At the r2SCAN level, monoclinic ordered InP0.2As0.4Sb0.4 in C2/m (remark: without LO-TO splitting) shows a maximum zone-center phonon frequency (no LO-TO splitting) of 217 cm-1.
According to r2SCAN, Bi7Ta3O18 in P1 has a frequency of the strongest Raman-active phonon of 97 cm-1, a strongest Raman peak area as % of total spectral area of 3, a Raman scattering efficiency S of the strongest mode of 120 ×10⁻⁹ per cm per sr, a combined scattering efficiency of all Raman-active modes of 3300 ×10⁻⁹ per cm per sr and an average electronic contribution to the dielectric constant of 5.67.
According to PET-MAD-S 1.6 (machine-learned potential), rhombohedral Ge2SnN4 in R3m has a min. optical phonon freq. at Γ (imag. as negative) of 129.7 cm-1, a lattice thermal conductivity (κxx + κyy + κzz)/3 at 300 K of 22.02 W/m·K, a κ_lat ⊥ c at 300 K of 20.15 W/m·K, a c-axis component of the lattice thermal conductivity tensor at 300 K of 25.76 W/m·K and an isotropic average of the lattice thermal conductivity tensor at 300 K in the absence of isotopic disorder of 23.22 W/m·K.
According to r2SCAN, cubic Rb2NaRhF6 in Fm-3m has an ε(0) of 5.6.
At the r2SCAN level, As_Te (site 1 of 3) in orthorhombic Cd6STe5 in C222 (1 out of 20) shows an a-axis length of 6.431 Å, a unit-cell edge length b of 19.20 Å, a lattice constant c of 6.426 Å, a ⟨dNN⟩ (dopant site, 4-fold coordination) of 2.593 Å and an atomic volume change ΔΩ/Ω0 of -1.007 %.
According to r2SCAN, tetragonal ordered Sn0.25Ge0.25Si0.5 in I-42d (absolute temperature 300 K) has a κL along a in a single 100 nm grain of 14 W/m·K, a lattice thermal conductivity along the b axis within a single 100 nm grain of 14 W/m·K and a lattice thermal conductivity along the c axis within a single 100 nm grain of 12 W/m·K.
According to r2SCAN with spin–orbit coupling, holes in RbDyS2 in R-3m has a peak relaxation-time-normalized power factor at 300 K of 7.8 ×10¹⁰ W/(m K² s), a peak relaxation-time-normalized power factor at 600 K of 19 ×10¹⁰ W/(m K² s) and a peak relaxation-time-normalized power factor at 900 K of 37 ×10¹⁰ W/(m K² s).
According to PBEsol, cubic BaCaScTaO6 in F-43m has a cell volume per atom of 13.3 Å^3/atom.
According to r2SCAN, AgPdTeO6 in P-31c has a crystallographic density Dx of 6.60 g/cm3, a signed distance to the hull of all other phases (positive above) of 4 meV atom⁻¹, an energy of cohesion of 3.56 eV per atom and a DOS(EF) of 0.32 per eV per atom.
According to HSE06, tapiolite FeTa2O6 has a computed smallest direct band-gap energy Eg,dir of 2.54 eV.
At the r2SCAN+rVV10 level, monoclinic C6H8I4N4Pb in C2/c shows a cell volume per atom of 17.0 Å^3/atom. As measured, it has a volume of 17.26 Å³/atom (223 K, diffraction).
At the r2SCAN level, tetragonal ErCr4Al8 in I4/mmm shows a Bader partial charge averaged over Er sites of 1.51 e, a Bader partial charge averaged over Cr sites of -0.55 e and a Bader partial charge averaged over Al sites of 0.09 e.
According to r2SCAN, La2Ir2Cu in Immm has a plasma energy of 3.99 eV, an rms Fermi velocity ⟨v_F²⟩^(1/2) of 4.84 ×10⁵ m/s, a ρ0 × λ of 16.2 ×10⁻¹⁶ Ω m², an ωp,min of 3.41 eV, a maximum Drude plasma frequency of 4.71 eV and a ρλ product along the best axis of 12.0 ×10⁻¹⁶ Ω m².
According to r2SCAN+rVV10 shifted to the HSE06 gap, triclinic C41H35FeNP2 in P1 has a direct-transition absorption onset at α = 1 × 10⁴ cm⁻¹ of 3.41 eV, a computed E_onset − Eg of 0.03 eV, a direct-transition absorption onset at α = 10 × 10⁴ cm⁻¹ of 3.43 eV, a direct optical absorption coefficient α at λ = 589 nm of 0.00 per μm and a theoretical maximum power conversion efficiency of a 0.5 μm thick solar cell from direct absorption of 1.6 %.
At the r2SCANh level, monoclinic Y4Bi8Ta3SbO28 in P2/m shows a computed band-gap energy of 3.01 eV.
According to r2SCAN+rVV10 shifted to the HSE06 gap, orthorhombic InAlSeS2 in Cmc21 has a refractive index na at 589 nm of 2.62, a nb(589 nm) of 2.58 and a refractive index along the c axis at 589 nm of 2.65.
At the HSE06 level, the (103) surface of C9H7BrCuN3O2 in P-1 (ending in 2 H (out of C3H2) over O (out of O2NH), C2NHBr (out of C3N2HBr), half a plane of C, CN (out of C3N2HBr), ONH (out of O2NH), 3 C (out of C3H2) and CuH, from the bulk band edges) shows an E_vac − E_VBM of 5.72 eV.
At the r2SCAN level, tetragonal TiFeRhPt in I-4m2 shows a titanium 3d density of states at the Fermi energy per eV per titanium atom of 0.66, an iron 3d density of states at the Fermi energy per eV per iron atom of 1.06, a rhodium 4d density of states at the Fermi energy per eV per rhodium atom of 0.32 and a platinum 5d density of states at the Fermi energy per eV per platinum atom of 0.21.
According to r2SCAN+rVV10, (NO)(SO3Cl) in P21/c has an energy above the convex hull of 33 meV atom⁻¹, an energy of cohesion of 3.67 eV per atom and a crystallographic density Dx of 2.28 g/cm3.
According to rVV10, monoclinic C38H22 in P21/c (0.5 GPa) has a cell volume per atom of 9.9 Å^3/atom. When C38H22 (P21/c) at ambient pressure is measured, the volume is 10.64 Å³/atom (173 K, diffraction).
According to r2SCAN+rVV10, trigonal Pb2Bi2Se5 in P-3m1 has a lead electric field gradient (Vzz) of -1.10 ×10²¹ V/m², a η of the EFG at Pb of 0.00, a bismuth electric field gradient (Vzz) of 0.49 ×10²¹ V/m², a η of the EFG at Bi of 0.00, a magnitude of e²qQ/h at the Bi site of 5.03 MHz and a frequency of the uppermost Bi NQR line of 0.838 MHz.
According to r2SCAN, orthorhombic La2Mg4PdAg in Amm2 has a palladium electric field gradient (Vzz) of 13.8 ×10²¹ V/m², a η of the EFG at Pd of 0.32, a magnitude of e²qQ/h at the Pd site of 220 MHz, a frequency of the uppermost Pd NQR line of 64.7 MHz, a silver electric field gradient (Vzz) of 12.3 ×10²¹ V/m² and a η of the EFG at Ag of 0.33.
At the r2SCAN+rVV10 level, orthorhombic CaAuScTe3 in Cmcm shows an energy above the convex hull of 86 meV atom⁻¹, an energy of cohesion of 4.13 eV per atom, a crystallographic density Dx of 6.76 g/cm3 and a SOC-corrected formation energy of -1.162 eV per atom.
According to HISS, Mg2LaNbO6 in R3 has a computed band-gap energy of 6.13 eV.